Computed values

Crystal & Symmetry & Case & Theory & Remark & Result & measured \\
\hline
monoclinic UCdLi2S4 & P2/m & - & DFT (r2SCAN) & - & EFG tensor eigenvalue V_zz for Cd 2.65 ×10²¹ V/m²; electric field gradient asymmetry η at the cadmium nucleus 0.42 & - \\
cubic AuCa2Sb & Fm-3m & C on the Sb site, Δμ at the growth limit of lowest defect ΔH_f & r2SCAN+rVV10 with HSE06 band edges & - & E_form at the VBM (q = 0) 3.74 eV; E_form at the VBM (q = -1) 3.74 eV & - \\
cubic aluminium antimonide & F-43m & uniaxial [110] strain of +2%, laterally clamped & DFT (r2SCAN) & - & computed band gap 1.37 eV & unstrained AlSb (F-43m): band gap 1.6 eV (300 K) \\
rhombohedral InMn3I8 & R-3m & - & r2SCAN+U+rVV10 & - & magnetic moment 1.22 μ_B/atom & - \\
tetradymite (Bi2Te2S) & R-3m & N on Te's site, in the growth that favours it most & r2SCAN+rVV10 with HSE06 band edges & - & formation energy with the Fermi level at midgap 3.05 eV & - \\
cubic Cr23C6 & Fm-3m & - & rev-vdW-DF2 & - & spin magnetic moment μ_S on the chromium atom 0.00 μ_B & - \\
orthorhombic Pu2SrRb2O7 & Aem2 & - & r2SCAN+U & - & unsigned quadrupole coupling constant (QCC) of Sr 44.4 MHz; highest nuclear quadrupole resonance frequency of strontium 7.39 MHz & - \\
monoclinic CoTi2Sb & P2_1/m & - & r2SCAN+rVV10 & - & D(E) averaged from about 0.4 eV below to about 0.4 eV above E_F 0.709 states/eV per atom & - \\
tetragonal AlInCu2Se4 & I-42m & Se-site vacancy, Δμ at the growth limit of lowest defect ΔH_f & r2SCAN with HSE06 band edges & further charges may be stable & formation energy with the Fermi level at midgap 1.93 eV & - \\
LiThNS & R-3m & - & optPBE-vdW & - & minimum optical phonon frequency ω_min at the Γ point (imaginary modes negative) 89.02 cm⁻¹ & - \\
monoclinic TiCaBaO4 & P2_1/m & - & DFT (r2SCAN) & elastically unstable & elastic modulus c44 6.5 GPa; elastic modulus c55 34.4 GPa; elastic modulus c66 11.0 GPa; elastic modulus c15 -18.7 GPa; elastic modulus c25 -4.4 GPa; elastic modulus c35 -7.2 GPa & - \\
orthorhombic InZnSr3 & Cmcm & (001) slab, 11.3 Å thick & DFT (r2SCAN) & - & average nearest-neighbor distance 3.310 angstrom; slab thickness d between the centres of the outermost atoms 8.701 angstrom; shortest interatomic contact 3.207 angstrom & - \\
monoclinic URbO3Cl & P2_1/m & - & DFT (r2SCAN) & - & effective mass of holes in the b direction 2.6 m0; a-axis hole effective mass 6.0 m0 & - \\
Cu2Cr3SbS8 & R-3m & neutral Cu vacancy, 28-atom cell & DFT (r2SCAN) & - & D(E) averaged from about 0.4 eV below to about 0.4 eV above E_F 0.345 states/eV per atom; spin polarization P close to the Fermi level 46.99 %; cell spin magnetic moment 16.99 μ_B; maximum site-projected spin moment 2.851 μ_B & - \\
orthorhombic scandium sesquisulfide & Fddd & - & hybrid DFT (HSE06) & - & computed largest energy gap near the Fermi level 1.988 eV; computed occupied-unoccupied gap 1.988 eV & optical gap 2.53 eV (at an unstated temperature, by diffuse reflectance, on a powder) \\
monoclinic GaNiSc & C2/m & - & DFT (r2SCAN) & - & unscreened plasma frequency 4.37 eV; square root of the mean-square Fermi velocity 4.40 ×10⁵ m/s; resistivity–mean free path product (ρλ) 12.1 ×10⁻¹⁶ Ω m²; minimum unscreened plasma frequency 3.48 eV; maximum Drude plasma frequency 4.78 eV; resistivity × MFP along the best axis 10.0 ×10⁻¹⁶ Ω m² & - \\
Pm-3n Nb3Pt(111) on Pmn21 Cu3PSe4(010) & - & - & r2SCAN+rVV10 & - & minimum atom–atom distance between film and substrate 2.55 angstrom; interface dipole potential -0.94 eV & - \\
monoclinic SnCeCs2Se4 & P2/m & - & r2SCAN+rVV10 & - & E_f -1.42 eV/atom & - \\
tetragonal CuRuNi2 & P4/mmm & - & DFT (r2SCAN) & - & unscreened plasma frequency 5.54 eV; square root of the mean-square Fermi velocity 4.24 ×10⁵ m/s; resistivity–mean free path product (ρλ) 7.76 ×10⁻¹⁶ Ω m²; minimum unscreened plasma frequency 4.28 eV; maximum Drude plasma frequency 6.07 eV; resistivity × MFP along the best axis 6.50 ×10⁻¹⁶ Ω m² & - \\
monoclinic InBa4I2Br & P2/m & - & r2SCAN+rVV10 & - & electronic density of states N(E_F) with SO coupling 0.36 per eV per atom & - \\
Cu3AuGe & Cmcm & - & hybrid DFT (HSE06) & - & computed band gap 0.00 eV & - \\
AgZnGaS3 & Cm & Ga vacancy, in the growth that favours it most & r2SCAN with HSE06 band edges & - & E_form at the VBM (q = +1) 1.68 eV; E_form at the VBM (q = -2) 3.51 eV; E_form at the VBM (q = -3) 5.17 eV & - \\
Mg6GeO8 & Fm-3m & electrons & HSE06 + spin-orbit coupling & - & (PF/τ)_max (300 K) 2.5 ×10¹⁰ W/(m K² s); (PF/τ)_max (600 K) 7.0 ×10¹⁰ W/(m K² s); (PF/τ)_max (900 K) 13 ×10¹⁰ W/(m K² s) & - \\
orthorhombic Al2Ga2As3Sb & Fmm2 & - & DFT (PBEsol) & - & speed of sound (longitudinal, polycrystalline) 4.995 km/s; polycrystalline transverse sound velocity 2.852 km/s; elastic-constant Debye temperature T_D 326.3 K & - \\
Ca2Au12Zn5 & R-3m & - & DFT (r2SCAN) & - & ε″ (interband, 0.5 eV) 124; ε″ (interband, 0.75 eV) 72; ε″ (interband, 1 eV) 42; ε″ (interband, 1.25 eV) 30; ε″ (interband, 1.5 eV) 19; ε″ (interband, 2 eV) 8.9 & - \\
orthorhombic PdCdMgO4 & Imma & - & DFT (r2SCAN) & - & m_e* along a 0.59 m0; electron mass parallel to the c-axis 0.67 m0; m_e* along b 0.72 m0 & - \\
CsMn4S8 & R-3m & - & r2SCAN+rVV10 & - & magnetisation μ_0M 0.18 T; degree of spin polarisation at the Fermi energy -41 % & - \\
tetragonal BiCa2SrN & P4/mmm & Li on the Sr site, Δμ at the growth limit of lowest defect ΔH_f & r2SCAN+rVV10 with HSE06 band edges & - & E_form at the VBM (q = 0) 1.22 eV; E_form at the VBM (q = -1) 1.22 eV & - \\
CrTiSbO6 & P42nm & - & r2SCAN+U & - & E_f -2.43 eV/atom & - \\
MnP4 & Cc & As on P's site, site 4a at 0.2 0.25 0.44 & r2SCAN with HSE06 band edges & - & (0/1-) defect level above the top of the valence band 1.32 eV; (0/1-) defect level below the bottom of the conduction band 0.40 eV & - \\
diamond-cubic Ge & Fd-3m & Si on Ge's site next to a vacancy of Ge & hybrid DFT (HSE06) & shallow levels aren't counted & highest charge state in which the defect is stable 0 e; q_min (most negative stable charge) -3 e & - \\
ZrSnSb & Fddd & - & DFT (r2SCAN) & - & unscreened plasma frequency 3.08 eV; square root of the mean-square Fermi velocity 4.37 ×10⁵ m/s; resistivity–mean free path product (ρλ) 24.8 ×10⁻¹⁶ Ω m²; minimum unscreened plasma frequency 2.53 eV; maximum Drude plasma frequency 3.40 eV; resistivity × MFP along the best axis 20.3 ×10⁻¹⁶ Ω m² & - \\